We ran DFT-HSE06 on tetragonal NbBaO2N in P4mm, no. 99 and found that its computed band gap is 2.7 eV. Experimentally, NbBaO2N (Pm-3m) has an optical gap of 1.82 eV (powder, 298 K, absorption onset, UV-Vis reflectance). We ran r2SCAN + spin-orbit coupling on orthorhombic Bi2MgBa2 in Cmc21, no. 36 (remark: The undoped crystal's own electrons and holes change the coefficient by 10 μV/K or more up to 10¹⁸ per cm³ at 600 K and up to 10¹⁹ at 900 K, and the second set's often at heavier doping and lower temperature too. Those values hang on the gap, and on giving electrons and holes the same relaxation time. r2SCAN usually makes a gap too narrow. HSE06 gives these bands a gap of 0.47 eV) and found that its undoped Seebeck coefficient with scattering by density of states (600 K) is -120 μV/K and its undoped Seebeck coefficient with scattering by density of states (900 K) is -110 μV/K. When tetragonal MgTe3 in P42/mmc, no. 131 is calculated with DFT-r2SCAN, the computed band gap is 0.0 eV. We ran revTPSS on full-Heusler InTiNi2 and found that its density is 8.48 g/cm³ and its states at Fermi level is 0.89 per eV per atom. When Os in P63/mmc is calculated with r2SCANh, the elastic constant C33 is 934 GPa, the elastic constant C44 is 293 GPa and the elastic constant C66 is 288 GPa. In the lab, Os (P63/mmc) shows a C33 of 819.9 GPa (single crystal, 300 K), a C44 of 270 GPa (single crystal) and a C66 of 268 GPa (single crystal). When monoclinic MnAg4Y3S8 in C2/m, no. 12 is calculated with r2SCAN + spin-orbit coupling, the magnetic anisotropy constant is 0.15 MJ/m³, the magnetic anisotropy energy is 0.32 meV per magnetic atom and the spin magnetisation is 0.14 T. We ran DFT-HSE06 on HfOS in P213 and found that its computed band gap is 4.0 eV. When tetragonal Zr2N in P42/mnm, no. 136 is calculated with DFT-r2SCAN, the resistivity at 300 K (a) is 44 μΩ cm and the resistivity at 300 K (c) is 16 μΩ cm. We ran DFT-HSE06 on Hf on Si's site next to interstitial O in beta-Si3N4 in P63/m (remark: the host may rearrange around O_i(-2)) and found that its binding energy (positive if they attract) (Hf_Si(0) + O_i(-2) → Hf_Si–O_i(-2)) is 1.29 eV. When Se vacancy in Zn2TeSe in Cm (site 2a at 0.93 0 0.29) is calculated with r2SCAN+rVV10 with HSE06 band edges, the zero phonon line (hole capture at charge +1) is 1.30 eV, the mean phonon energy (hole capture at charge +1) is 12 meV and the classical barrier to nonradiative capture (hole capture at charge +1) is 0.02 eV. We ran DFT-r2SCAN on tetragonal FeMgYLa2 in P4/mmm, no. 123 and found that its largest spin moment within a sphere is 0.24 μB. When amorphous 61.5In2O3·29.1ZnO·9.4Al2O3 is calculated with r2SCAN+rVV10 (remark: a learned potential made the glass; this method failed its lab check; its conductivities tend to be low), the Allen-Feldman thermal conductivity (100 K) is 0.441 W/(m K), the Allen-Feldman thermal conductivity (150 K) is 0.576 W/(m K), the Allen-Feldman thermal conductivity (200 K) is 0.669 W/(m K), the Allen-Feldman thermal conductivity (250 K) is 0.733 W/(m K), the Allen-Feldman thermal conductivity (400 K) is 0.829 W/(m K) and the Allen-Feldman thermal conductivity (500 K) is 0.857 W/(m K). We ran DFT-r2SCAN on Ba2Cu3O4F2 in I4/mmm (at 300 K) and found that its lattice thermal conductivity (a) is 2.7 W/(m K), its lattice thermal conductivity (b) is 2.7 W/(m K) and its lattice thermal conductivity (c) is 0.93 W/(m K). We ran DFT-r2SCAN on tetragonal AlFe3Si2 in P4/mmm, no. 123 and found that its resistivity rise at 300 K is 0.42 % per K, its resistivity at 77 K is 0.52 μΩ cm, its resistivity of 8nm wire along best of three axes at 300 K is 18 μΩ cm, its current weighted mean free path at 300 K is 16 nm, its Drude lifetime at 300 K is 24 fs and its electronic thermal conductivity by Wiedemann Franz at 300 K is 87 W/(m K). When monoclinic ordered GeTe1.5Se0.5 in Cm, no. 8 is calculated with rVV10, the volume is 33 Å³/atom. We ran DFT-r2SCAN on orthorhombic Pt2NiCo in Cmmm, no. 65 and found that its volume is 13 Å³/atom.